DFT-r2SCAN predicts that La$_{3}$Pt$_{2}$In$_{3}$ in P$\bar{6}$2m has an In quadrupolar coupling constant C$_{Q}$ (absolute value) of 175 MHz and a highest nuclear quadrupole resonance frequency of indium of 28.7 MHz.

DFT-PBEsol predicts that layered hexagonal MgMoN$_{2}$ (-1% uniaxial strain along [0001]) has a cell volume per atom of 9.5 Å³ per atom. Experimentally, unstrained MgMoN2 (P63/mmc) has a volume of 9.68 Å³/atom (298 K, diffraction).

DFT-r2SCAN predicts that La$_{2}$Pd$_{3}$Zn$_{4}$Sn in P$\bar{4}$m2 has a ρ × λ (worst axis) of 42.1 ×10⁻¹⁶ Ω m².

DFT-r2SCAN predicts that La$_{6}$WO$_{12}$ in R$\bar{3}$ has an n-type DOS effective mass of 13 mₑ, a conduction-band effective DOS at room temperature of 1.2e+21 cm^-3, a spacing of the two lowest CBs of 0.06 eV, a valence-band hole effective mass of 5.6 mₑ, a hole DOS mass m$_{dh}$ of 15 mₑ and a N$_{V}$ (300 K) of 1.4e+21 cm^-3.